First-principles data

- Imm2 Cu2SnTe3(010) on Fd-3m ZnGa2O4(110): r2SCAN+rVV10 minimum atom–atom distance between film and substrate 2.00 Å, interface dipole Δ -0.503 eV
- Ta7Te12 (C2/m, #12): DFT-HSE06 theoretical band-gap energy 0.00 eV
- RbSrZnBr5 (C2/c, #15): r2SCAN+rVV10 effective mass of electrons 0.41 m_0
- C12H12FNO3 (P-1, #2): r2SCAN+rVV10 E_above_hull 242 meV/atom, crystal binding energy relative to isolated atoms 4.96 eV/atom, calculated density 1.51 g cm⁻³
- a-Si0.63La0.37O1.105N0.473: r2SCAN+rVV10 (remark: a learned potential made the glass; this method failed its lab check; its conductivities tend to be low) k_AF (T = 100 K) 0.344 W m-1 K-1, k_AF (T = 150 K) 0.468 W m-1 K-1, k_AF (T = 200 K) 0.558 W m-1 K-1, k_AF (T = 250 K) 0.623 W m-1 K-1, k_AF (T = 400 K) 0.738 W m-1 K-1, k_AF (T = 500 K) 0.778 W m-1 K-1
- Ba2ZnN2 (I4/mmm), temperature: 600, bands: hse06, carriers: holes, doping: 19: AMSET without the carriers' screening of phonons (r2SCAN's bands fitted to HSE06's, with spin-orbit coupling) AMSET thermopower at 600 K for 10¹⁹ cm⁻³ hole doping 455 μV/K, (S²σ)_max for hole doping (AMSET, T = 600 K) 9.2 μW/(cm K²), AMSET best-axis power factor S²σ at optimal hole doping at 600 K 12.9 μW/(cm K²), AMSET peak σS² along the most favorable axis divided by σS² along the least favorable axis at equal p-type doping and 600 K 6.9, maximum p-type thermoelectric figure of merit at 600 K (assumed κ_L) 0.36
- AgBiSe2 (Fdd2, #43): r2SCAN+rVV10 elastic stiffness constant C44 15.2 GPa, elastic stiffness constant C55 15.8 GPa, elastic stiffness constant C66 16.0 GPa
- h-YInO3: DFT-r2SCAN volume 14.0 Å3/atom; vs expt.: volume 13.86 Å³/atom (diffraction)